Formula, Symmetry, System, Theory, Remark, Result, experiment
cubic Lu2Mn2O7, Fd-3m, -, r2SCAN + SOC, -, total spin magnetisation (μ₀M_spin) 0.59 T, "saturation moment per atom 0.4727 μB (powder, 5 K, magnetization versus field)"
orthorhombic OsTe2, Pnnm, N incorporated on the Te sublattice, r2SCAN with HSE06 band edges, further charges may be stable, number of unpaired electrons in the +1 charge state 0.00; number of unpaired electrons in the 0 charge state 1, -
monoclinic CrSO4·3H2O, Cc, -, r2SCAN+U, -, calculated bandgap energy 2.50 eV, -
CuSe2(010)/rhombohedral Al2O3(01-12) interface, -, -, r2SCAN+rVV10, -, minimum interfacial distance 2.66 Å; interface dipole potential -0.23 eV, -
Mn2RuAuSb2, P-4m2, "+3% uniaxial strain along [110], other dimensions held", LDA, -, "near-Fermi-level density of states (DOS, window half-width ≈ 0.2 eV) 0.500 states/eV per atom; spin polarisation near the Fermi level 63.06 %; highest spin magnetic moment among all atomic sites 3.565 μB; strain energy per atom 8.255 meV atom⁻¹; uniaxial stress σ (positive in tension) 4.429 GPa", -
monoclinic Rb2Mn(SO4)F3, P21/c, -, r2SCAN+U shifted to the HSE06 gap, -, 589 nm refractive index along an indicatrix axis inclined at 30° to a 1.52; refractive index n along [010] at λ = 589 nm 1.57; refractive index n for 589 nm light polarised at 32° to the c axis 1.59, -
Ti2Mn3Si4, Cmce, -, r2SCAN, elastically unstable, density ρ 5.19 g/cm^3, -
Ra2LuTaO6, P-3m1, -, PBE0, -, ΔEf -3.19 eV atom⁻¹, -
orthorhombic TiAuAl, Cmcm, -, LDA, -, "near-Fermi-level density of states (DOS, window half-width ≈ 0.4 eV) 0.869 states/eV per atom", -
Mg2MnO3, Immm, -, r2SCAN+U, -, Pugh ratio (K/G) 1.55; longitudinal wave speed cL 8.47 km s⁻¹; transverse acoustic velocity 4.98 km s⁻¹; Debye-averaged speed of sound 5.52 km s⁻¹; θD 766 K; minimum lattice contribution to the thermal conductivity 2.2 W m-1 K-1, -
tetragonal CuHg2BS4, I-4, conduction-band electrons, HSE06 + SOC, -, thermopower S with 1e+18 carriers/cm³ at 900 K -434 uV/K; thermopower S with 1e+19 carriers/cm³ at 900 K -246 uV/K; thermopower S with 1e+20 carriers/cm³ at 900 K -122 uV/K, -
orthorhombic LaI3, Cmcm, at 300 K, r2SCAN+rVV10, -, frequency at which the normalised accumulated lattice thermal conductivity reaches 50% 32 cm-1; frequency at which the normalised accumulated lattice thermal conductivity reaches 90% 94 cm-1, -